Rb₃Fe₂Cl₉ in P-3m1 by r²SCAN+U -> ρ_calc 3.09 g/cm^3
HgI in R-3m by HSE06+D3 -> net spin moment 0.00 μB/atom
Mg₂RuH₆ in R-3 by r²SCAN+rVV10 -> formation energy per atom -0.41 eV atom⁻¹
aluminium in Fm-3m, uniaxial strain ∥ [001]: +2%, transverse dimensions constant by GGA-PBE -> average DOS within approximately ±0.2 eV of the Fermi level 0.417 states/eV per atom, average band velocity magnitude at EF 14.48 10⁵ m/s, ħω_p (directional average) 12.44 eV, ωp (basal plane) 12.36 eV, free-carrier plasma energy in the c direction 12.60 eV, direction-averaged resistivity scaling figure of merit (ρ0λ) 5.077 10⁻¹⁶ Ω m² [measured: unstrained Al (Fm-3m): plasma energy = 12.3 eV (Drude fit to optical data), plasma energy = 14.76 eV (Drude parameter), plasma energy = 12.5 eV (Drude fit to optical data), product of resistivity and mean free path = 7.6 10⁻¹⁶ Ω m² (single crystal, by Fuchs' model, residual resistivity against thickness)]
orthorhombic perovskite lanthanum orthochromite by GGA-PBE -> net spin moment 0.00 μB/atom
ScYAl₂N₄ in R3m by GGA-PBEsol -> V/N 10.5 Å3/atom
KRh₂Sb₂ in I4/mmm by r²SCAN -> bulk elastic modulus 40 GPa
ScSbSe₂Te in R3m, isolated sheet, 2 ML by MACE-MPA-0+D3(BJ) (machine-learned potential) -> cleaving energy 0.57 J/m²